Calculated properties

CuCdF4 (I4/mcm)
functional: r2SCAN+U
formation energy: -2.2 eV/atom

GaB4As3PSb (P1), -2% biaxial strain in the (100) plane
functional: DFT (r2SCAN)
lattice constant a: 5.039 Å
lattice constant b: 5.982 Å
lattice constant c: 5.994 Å
density: 5.376 g/cm³
mean distance to the nearest neighbour: 2.063 Å
shortest distance from Sb to its first shell of neighbours: 2.242 Å

AgCd2GaSe4 (Pm, monoclinic)
functional: r2SCAN+rVV10
remark: has imaginary modes; may be too low, without LO-TO splitting
highest phonon frequency: 265 cm-1

zinc blende mercury selenide (F-43m, cubic)
functional: DFT (r2SCAN)
volume: 30 Å³/atom
experimental value: volume = 28.15 Å³/atom (diffraction)

Au2AgIn (Fm-3m, cubic)
functional: DFT (r2SCAN)
electrons per atom (filled shells, Au 5d): 9.7
band centre from the Fermi level (filled shells, Au 5d): -4.77 eV
electrons per atom (filled shells, Ag 4d): 9.8
band centre from the Fermi level (filled shells, Ag 4d): -4.81 eV
electrons per atom (filled shells, In 5s): 1.4
band centre from the Fermi level (filled shells, In 5s): -6.24 eV

Ti2MoPd (P4/mmm, tetragonal)
functional: EAM (force field)
volume: 17 Å³/atom

Sc5Ir4Pt (P4/mmm)
functional: DFT (r2SCAN)
states at Fermi level with spin-orbit coupling: 0.32 per eV per atom
cohesive energy with spin-orbit coupling: 6.21 eV/atom

BaAl4Se7 (Pc)
functional: r2SCAN+rVV10
mean on site force constant (Ba): 25 N/m
mean on site force constant (Al): 181 N/m
mean on site force constant (Se): 131 N/m